First-principles data

Within HSE06 hybrid DFT, Ce2 Cl3 O1 (#12) is found to have a theoretical band gap of 1.66 eV.

Within r2SCAN meta-GGA, a (0001)-oriented ordered Zr0.5Ti0.5N surface (#166) (terminated by a half layer of Zr over N) is found to have a work function of 3.90 eV.

As1 La8 S3 Te4 (#166) was studied in r2SCAN+rVV10, where its resistivity times mean free path along worst axis equals 75.9 ×10⁻¹⁶ Ω m².

Co1 O6 Pt1 Sr3 (#15) was studied in r2SCAN+U, where its site moments (Co) equals 2.61 μB.

Within HSE06 hybrid DFT, As2 Ge3 P1 (#12) is found to have a theoretical least direct gap of 1.09 eV and a theoretical band gap with spin-orbit coupling of 1.09 eV.

Within DFT-LDA, cadmium hafnate (#148) is found to have an energy of formation of -2.92 eV per atom.

Within r2SCAN meta-GGA, Ir3 Sn1 Sr2 (#166) is found to have a field gradient Vzz (Sr) of -0.57 ×10²¹ V/m², a field gradient's asymmetry (Sr) of 0.00, a quadrupole coupling size (Sr) of 4.24 MHz, a highest NQR line (Sr) of 0.706 MHz, a field gradient Vzz (Sn) of -8.21 ×10²¹ V/m² and a field gradient's asymmetry (Sn) of 0.00.

tungsten trioxide (#167) was studied in r2SCAN meta-GGA, where its volume equals 13.1 Å³ per atom. Measurements on WO3 (P21/c) find a volume of 13.24 Å³/atom (diffraction).

Within r2SCAN meta-GGA, a (101)-oriented Al1 Cu1 Pt2 surface (#123) is found to have a surface energy of 1.83 J/m².

Within r2SCAN+rVV10 shifted to the HSE06 gap, At1 Hg1 Tl1 (#129) is found to have a theoretical onset above band gap of 1.18 eV, an onset of direct absorption at 10 per μm of 2.15 eV, a direct absorption at 589 nm of 7.9 per μm and an efficiency of an ideal solar cell 0.5 μm thick by direct absorption of 6.1 %.

a (100)-oriented C3 Ca4 N2 Ni3 surface (#12) (terminated by Ca over N) was studied in r2SCAN meta-GGA, where its surface energy equals 0.90 J/m².

Within r2SCAN+rVV10, the TaN(10-11) [P-6m2]/rhombohedral Bi4Se3(0001) interface is found to have a work of separation of 2.91 J/m², a shortest distance across of 2.57 Å and a contact potential of -0.28 eV.